DFT results

Formula; Symmetry; Case; measured; Theory; Remark; Result
Be₂La₂O₅; C2/c; -; -; DFT-PBEsol; -; "elastic shear modulus 80 GPa; modulus of elasticity 204 GPa"
C₁₂H₁₇ClFNO; P2₁; -; -; r2SCAN+rVV10; -; bulk modulus 15 GPa
CrAlS₃; Cmc2₁; -; -; r2SCAN+rVV10 and PBEsol+U; -; "electronic contribution to the dielectric constant 7.72; phonon contribution to the static permittivity 2.26; refractive index 2.78; birefringence 0.414; normal-incidence reflectance below the band gap 0.222; electronic contribution to the polarizability 15.9 Å³ per formula unit"
wurtzite CdSe; P63mc; Ag on Cd's site; -; DFT-HSE06; further charges may be stable; "transition level ε(−1/0) measured from the VBM 0.42 eV; transition level ε(−1/0) measured down from the CBM 1.16 eV"
Bi3SbO2S4; Cm; -; -; DFT-r2SCAN; -; formation enthalpy -0.70 eV per atom
Sn₂Ir₂Sc; Pmmn; -; -; DFT-r2SCAN; -; "absorption cross section per particle volume (C_abs/V) for a small sphere immersed in water, 400 to 700 nm 13 μm²/μm³; absorption cross section per particle volume (C_abs/V) for a small sphere immersed in water, 700 to 1350 nm 5.7 μm²/μm³"
MnO₂; P6₃mc; -; MnO2 (P42/mnm): volume 9.26 Å³/atom (diffraction); r2SCAN+U+rVV10; -; atomic volume 10.4 Å³/atom
K2SrNp2O7; I4/mmm; -; -; r2SCAN+U; -; "energy above hull (E_hull) 48 meV atom⁻¹; theoretical density 6.09 g cm⁻³"
BaAgSb; P63/mmc; K on Ba's site, in the growth that favours it most; -; r2SCAN+rVV10 with HSE06 band edges; Its formation energy is below zero at every Fermi level, so either the crystal takes up this defect in bulk, or a competing phase that would limit it isn't listed; formation energy with the Fermi level at midgap -0.37 eV
ordered ZnTe₀.₂₅S₀.₇₅; Pmn2₁; temperature: 600, bands: hse06, carriers: holes, doping: 19; -; AMSET without the carriers' screening of phonons (r2SCAN's bands fitted to HSE06's, without spin-orbit coupling); -; "hole mobility at 600 K (AMSET) 10 cm²/(V s); AMSET hole mobility along the second-best axis at 600 K 5 cm²/(V s); POP share of the total hole scattering rate at 600 K (pure crystal) 94 %; inverse hole lifetime due to polar phonons in the impurity-free crystal at 600 K 181.7 per ps; hole mobility at p = 10¹⁹ cm⁻³ and 600 K (AMSET) 8 cm²/(V s); hole conductivity σp from AMSET (10¹⁹ holes/cm³, 600 K) 12 S/cm"
TiAl₄La₄SrO₁₅; Cmmm; -; -; DFT-r2SCAN; -; "elastic modulus c44 157 GPa; elastic modulus c55 157 GPa; elastic modulus c66 108 GPa"
PuSc₂Li₃S₆; C2/m; -; -; DFT-r2SCAN; -; "energy above hull (E_hull) 18 meV atom⁻¹; atomisation energy per atom 4.78 eV per atom; theoretical density 3.95 g cm⁻³; spin-orbit-corrected formation energy per atom -1.966 eV per atom"
Rb3Eu(BO3)2; Pnnm; -; -; DFT-r2SCAN; -; "energy above hull (E_hull) 0.0 meV atom⁻¹; atomisation energy per atom 5.32 eV per atom; theoretical density 4.49 g cm⁻³"
Eu₄LiB₃N₆; Im3̄m; -; -; DFT-r2SCAN; -; total magnetic moment per atom 2.00 μ_B/atom
Au₂YLa; Amm2; -; -; DFT-r2SCAN; -; D(EF) 0.63 per eV per atom
pyrite-type GeN₂; Pa3̄; -; -; DFT-r2SCAN; -; "energy above hull (E_hull) 325 meV atom⁻¹; atomisation energy per atom 4.29 eV per atom; theoretical density 6.53 g cm⁻³"